Calculated properties

crystal & symmetry & system & functional & remark & ΔE$_f$ [eV per atom] & lab value \\
\hline
ordered Na$_{0.5}$Li$_{0.5}$Ta$_{0.75}$Nb$_{0.25}$Te$_2$ & No. 8 & - & PET-MAD-S 1.6 (machine-learned potential) & - & -0.7 & - \\
Ru2 Y3 Zn3 & No. 63 & - & r²SCAN & - & -0.4 & - \\
Cs1 F4 Pb1 Tl1 & No. 107 & - & r²SCAN & - & -2.4 & - \\
Y20Hf9N32 & R32 & - & HSE06 & - & -1.8 & - \\
Hf1 Nb1 Sn1 Ti1 & No. 99 & - & HSE06 & doubtful: it includes the strain energy of another functional's geometry & -0.3 & - \\
C$_{14}$H$_{16}$N$_6$NiO$_4$S$_2$ & No. 2 & - & r²SCAN+rVV10 & - & -0.3 & - \\
CuPF6 & Fm-3m & - & r²SCAN & - & -2.3 & - \\
SrCa3Mg4 & P4/mmm & - & r²SCAN & - & -0.1 & - \\
Al1 In2 Y6 & No. 189 & - & r²SCAN & - & -0.4 & - \\
Cu2Cr3SnS8 & R-3m & - & r²SCAN & - & -0.8 & - \\
Au1 Ba6 Bi3 Cu2 & No. 71 & - & BEEF-vdW & - & -0.7 & - \\
Pb0.943Cd0.057Se & Fm-3m & random alloy & r²SCAN+rVV10 & - & -0.7 & - \\
NaSr2YF8 & I-4m2 & - & r²SCAN & - & -4.1 & - \\
ordered Cs$_{0.25}$Na$_{0.75}$PbBr$_3$ & No. 204 & - & r²SCAN+rVV10 & - & -1.3 & - \\
V1 Zn3 & No. 123 & - & r²SCAN & - & -0.1 & - \\
B1 KI & - & - & MS2 & - & -1.6 & formation enthalpy = -1.698 eV/atom (298 K, thermochemical tables) \\